Calculated properties

When Ni5AuSe8 (F-43m, #216) is calculated with DFT (r2SCAN), the formation enthalpy is -0.3 eV atom⁻¹.
As measured, ZrO2 (P21/c) has a size of the birefringence of 0.07 (baddeleyite, greatest minus least index) and a refractive index of 2.2 (baddeleyite, at 589 nm). When monoclinic ZrO2 (P21/c) is calculated with HSE06, of the electrons alone, at long wavelengths, the birefringence magnitude is 0.082 and the refractive index n is 2.125.
We ran DFT (r2SCAN) on Hf2WMn3 (R-3m, #166) and found that its closest W–Mn contact distance is 2.50 angstrom and its closest Hf–Mn contact distance is 2.92 angstrom.
We ran r²SCAN+rVV10 on CsYUSe5 (Cmcm, #63) and found that its cesium 5p occupation number per atom is 6.0, its centroid of the occupied Cs 5p PDOS (E_VBM = 0) is -8.54 eV, its yttrium 4d occupation number per atom is 1.8, its uranium 6d occupation number per atom is 2.4, its uranium 5f occupation number per atom is 2.9 and its centroid of the occupied U 5f PDOS (E_VBM = 0) is -0.71 eV.
When LiTlMnCl4 (P21/m, #11) is calculated with r²SCAN+U+rVV10, the CBM effective mass is 1.80 m0.
When BaAsP2 (P-1) is calculated with DFT (PBEsol), the formation enthalpy is -0.7 eV atom⁻¹.
We ran DFT (r2SCAN) on Sr3TbRhO6 (R-3c, #167) and found that its hole effective mass in the ab plane is 4.6 m0 and its hole effective mass along the c axis is 5.2 m0.
When cadmium orthosilicate (Fddd, #70) is calculated with DFT (r2SCAN), the formation enthalpy is -2.1 eV atom⁻¹.
As measured, SiO2 (P42/mnm) has an optical gap of 8.75 eV (single crystal, 290 K, optical absorption threshold). As measured, SiO2 (α-quartz, P3121) has a band gap of 8.9 eV. When SiO2 (C222) is calculated with hybrid DFT (HSE06), the calculated direct gap Eg^dir is 7.67 eV and the calculated band gap with SOC is 7.65 eV.
When SrOs4Sb12 (Im-3) is calculated with DFT (r2SCAN), the shear modulus is 52.3 GPa, the elastic modulus is 135 GPa, the Poisson's coefficient ν is 0.29, the ρ is 9.28 g/cm3, the bulk modulus under hydrostatic loading is 107 GPa and the Ranganathan–Ostoja-Starzewski anisotropy index is 0.40.
When Al5Sb3Te3 (Pmm2, #25) is calculated with r²SCAN and r²SCAN+rVV10 (remark: signs depend on the cell's orientation), the Pockels tensor component r13 (electronic part) is -2.73 pm/V, the Pockels tensor component r51 (electronic part) is -2.74 pm/V, the Pockels tensor component r42 (electronic part) is 2.52 pm/V, the Pockels tensor component r23 (electronic part) is 2.51 pm/V and the Pockels tensor component r33 (electronic part) is -0.73 pm/V.
We ran HSE06+SOC on p-type transport in KVO2(SeO4)·3H2O (P21, #4) (remark: The holes are so heavy that they may hop rather than move in bands, which the calculation assumes) and found that its (PF/τ)_max (300 K) is 1.7 ×10¹⁰ W/(m K² s), its (PF/τ)_max (600 K) is 0.99 ×10¹⁰ W/(m K² s) and its (PF/τ)_max (900 K) is 0.94 ×10¹⁰ W/(m K² s).
When tantalum disulfide (P63/mmc, #194) is calculated with r²SCAN+rVV10, the avg. Bader vol. (Ta) is 12.6 Å^3 and the avg. Bader vol. (S) is 25.7 Å^3.
We ran r²SCAN+D4 on a Sb2Po2S(0001) slab (R-3m, #166) and found that its surface IP is 4.6 eV.
We ran r²SCAN+rVV10 with HSE06 band edges on Pm-3m HoRh(110) on P3221 SiO2(01-11) (remark: this method failed a lab check: a barrier's change between two metals on one substrate; 4f levels left out) and found that its n-type Schottky barrier is 2.50 eV and its p-type Schottky barrier is 5.36 eV.
We ran DFT (r2SCAN) on huntite-type thulium aluminum borate (at 600 K) and found that its a-axis phonon thermal conductivity κph is 5.0 W/m·K, its b-axis lattice thermal conductivity is 5.0 W/m·K and its phonon thermal conductivity parallel to c is 4.8 W/m·K.
When Ba2CaAg2 (P4/mbm, #127) is calculated with DFT (r2SCAN), the optical absorption per unit volume of a small spherical particle in water between 400 and 700 nm is 39 μm²/μm³ and the optical absorption per unit volume of a small spherical particle in water between 700 and 1350 nm is 6.8 μm²/μm³.
When CaLaPt2Zn2 (P-3m1) (on the lattice of SrLaPt2Zn2) is calculated with hybrid DFT (HSE06), the lowest optical-branch frequency at the BZ center (negative for an imaginary mode) is 47.41 cm⁻¹.
Measurements on VO2 (low-temperature phase, P21/c) find a highest zone-centre phonon of 710 cm⁻¹ (infrared-active, E perpendicular to a_m, infrared spectroscopy). We ran r²SCAN+U on vanadium dioxide (P1, #1) (remark: without LO-TO splitting) and found that its top zone-centre optical mode is 805 cm⁻¹.
We ran r²SCAN+rVV10 on La3BiSe6 (Cmc21, #36) and found that its hydrostatic pressure coefficient of the energy gap is -57.6 meV/GPa, its calculated dE_g/d ln V is 2.83 eV, its calculated derivative of the smallest direct gap with respect to ln V is 1.63 eV and its bulk modulus under hydrostatic loading is 49.2 GPa.
We ran DFT (r2SCAN) on MgPt (P4/mmm) and found that its shear modulus is 66.8 GPa, its elastic modulus is 172 GPa, its Poisson's coefficient ν is 0.29, its ρ is 11.8 g/cm3, its bulk modulus under hydrostatic loading is 137 GPa and its Ranganathan–Ostoja-Starzewski anisotropy index is 0.76.
When the point defect V_{S} in silver bismuth sulfide (R-3m, #166) is calculated with r²SCAN with HSE06 band edges (remark: further charges may be stable), the ZPL for capture of a valence-band hole (initial charge state +1) is 0.76 eV, the relaxation energy for hole capture in charge state +1 is 0.30 eV, the mean phonon energy ħω for hole capture at q = +1 is 20 meV, the HR factor S, lower limit (h⁺ capture, charge state +1) is 15.3, the classical energy barrier for hole capture by multiphonon emission at charge +1 is 0.18 eV and the luminescence band maximum for radiative capture of a hole by the defect with charge +1 is 0.46 eV.
We ran HSE06+SOC on electron transport in farringtonite (magnesium phosphate) and found that its Seebeck coefficient α for a doping density of 1e+18/cm³ at room temperature is -405 μV/K, its Seebeck coefficient α for a doping density of 1e+19/cm³ at room temperature is -214 μV/K and its Seebeck coefficient α for a doping density of 1e+20/cm³ at room temperature is -69 μV/K.
We ran r²SCAN+rVV10 on a film of zinc-blende BeTe(110) on cubic Ge(110), lattice match 2 (remark: this method missed its lab check) and found that its valence-band offset (film minus the substrate) is -0.87 eV and its conduction-band offset (film minus the substrate) is 0.80 eV.
When Ti2NbCu2Zn5 (P4/mbm, #127) is calculated with DFT (r2SCAN), the zinc 3d occupation number per atom is 9.9 and the mean energy of the filled zinc 3d states measured from the Fermi level is -7.55 eV.
We ran GFN1-xTB (tight binding) on SnSi2Ge3 (Cm, #8) (-2% biaxial strain in the (001) plane) and found that its energy relative to the unstrained structure is 7.468 meV per atom and its mean in-plane stress σ∥ (positive = tensile) is -2.399 GPa.
We ran DFT (r2SCAN) on CaNi4P2 (P42/mnm, #136) and found that its DOS(EF) is 0.63 per eV per atom.
When electron transport in ZnSiP (C2/m, #12) is calculated with r²SCAN+SOC (remark: The undoped crystal's own electrons and holes change the coefficient by 10 μV/K or more up to 10¹⁹ per cm³ at 300 K, up to 10¹⁹ at 600 K and up to 10²⁰ at 900 K, and the second set's often at heavier doping and lower temperature too. Those values hang on the overlap, and on giving electrons and holes the same relaxation time. r2SCAN can close a real gap. HSE06 gives these bands a gap of 0.37 eV), the Seebeck coefficient α for a doping density of 1e+18/cm³ at room temperature is -21 μV/K, the Seebeck coefficient α for a doping density of 1e+19/cm³ at room temperature is -83 μV/K, the Seebeck coefficient α for a doping density of 1e+20/cm³ at room temperature is -53 μV/K and the Seebeck coefficient α for a doping density of 1e+21/cm³ at room temperature is -47 μV/K.
We ran r²SCAN+SOC on holes in Mg6ZrS8 (Fm-3m) and found that its Seebeck coefficient α for a doping density of 1e+18/cm³ at room temperature is 637 μV/K, its Seebeck coefficient α for a doping density of 1e+19/cm³ at room temperature is 440 μV/K, its Seebeck coefficient α for a doping density of 1e+20/cm³ at room temperature is 248 μV/K and its Seebeck coefficient α for a doping density of 1e+21/cm³ at room temperature is 95 μV/K.
We ran r²SCAN+rVV10 on a film of cubic BP(111)B on SiC(111)A [F-43m], lattice match 4 (remark: not checked against measurements) and found that its valence-band offset (film minus the substrate) is 1.17 eV and its conduction-band offset (film minus the substrate) is 0.86 eV.
We ran DFT (PBEsol) on the (100) surface of Hf2NiZnN (P4/nmm) (8.5 Å film) and found that its surface formation energy is 1.9 J m⁻².
When an Y2IrO6(011) slab (P21/c, #14) is calculated with DFT (r2SCAN), the surface formation energy is 0.8 J m⁻².